{"compound": "NbCo5", "space_group": "Cmmm", "method": "DFT-PBEsol", "volume [Å³/atom]": 11.3}
{"compound": "K2TlPbCl6", "space_group": "P2_1/c", "method": "r2SCAN+rVV10", "volume [Å³/atom]": 30.0}
{"compound": "Pb12Ta9O20F29", "space_group": "I4/m", "method": "DFT-r2SCAN", "volume [Å³/atom]": 14.6, "expt.": "volume 14.68 Å³/atom (diffraction)"}
{"compound": "In2ZrCl6", "space_group": "P-31m", "method": "rev-vdW-DF2", "volume [Å³/atom]": 31.8}
{"compound": "RhBi2", "space_group": "Pnnm", "method": "r2SCAN+rVV10", "volume [Å³/atom]": 24.5, "expt.": "RhBi2 (P21/c): volume 24.14 Å³/atom (diffraction)"}
{"compound": "CsRbGeTeS2", "space_group": "C2/m", "method": "r2SCAN+rVV10", "volume [Å³/atom]": 36.3}
{"compound": "Hg2SiGeTe2", "space_group": "Pm", "method": "rVV10", "volume [Å³/atom]": 29.2}
{"compound": "Sc2MgAg", "space_group": "P4/mmm", "method": "DFT-r2SCAN", "volume [Å³/atom]": 21.4}
{"compound": "La2Pd4As3Te", "space_group": "P-4m2", "method": "DFT-r2SCAN", "volume [Å³/atom]": 20.8}
{"compound": "Sn2Si5C6Ge", "space_group": "R3m", "system": "under an applied pressure of 5 GPa", "method": "DFT-PBEsol", "volume [Å³/atom]": 12.7}
{"compound": "Hf2TiN2", "space_group": "C2/m", "method": "DFT-PBEsol", "volume [Å³/atom]": 12.8}
{"compound": "Ba2Ca2Sb2O", "space_group": "I4/mmm", "method": "r2SCAN+rVV10", "volume [Å³/atom]": 30.1}
{"compound": "Ga4Al3As3Sb4", "space_group": "R3m", "method": "SOGGA11", "volume [Å³/atom]": 26.4}
{"compound": "Cu2CoSe3", "space_group": "Pmmn", "method": "DFT-r2SCAN", "volume [Å³/atom]": 17.5}
{"compound": "Be4IrGa", "space_group": "F-43m", "method": "DFT-r2SCAN", "volume [Å³/atom]": 9.5}
{"compound": "MnRu5Al6", "space_group": "Immm", "method": "DFT-r2SCAN", "volume [Å³/atom]": 13.4}
{"compound": "BaCdCoF6", "space_group": "P-31c", "method": "r2SCAN+U", "volume [Å³/atom]": 16.9}
{"compound": "TaTi5Co2", "space_group": "P-4m2", "method": "EAM (force field)", "volume [Å³/atom]": 16.3}
{"compound": "Pd12Cu3Au", "space_group": "P4/mmm", "method": "DFT-r2SCAN", "volume [Å³/atom]": 14.5}
{"compound": "ZnY3N", "space_group": "Pmmm", "method": "PET-OMat-S (machine-learned potential)", "volume [Å³/atom]": 21.8}
{"compound": "AlInTe2", "space_group": "P4/mmm", "method": "DFT-r2SCAN", "volume [Å³/atom]": 27.7}
{"compound": "NiPdZn2As2", "space_group": "P-4m2", "method": "DFT (LDA)", "volume [Å³/atom]": 15.5}
{"compound": "TaAl", "space_group": "Pm-3m", "method": "optB88-vdW", "volume [Å³/atom]": 16.8}
{"compound": "SrCl4", "space_group": "P-1", "method": "MACE-MPA-0 (machine-learned potential)", "volume [Å³/atom]": 33.1}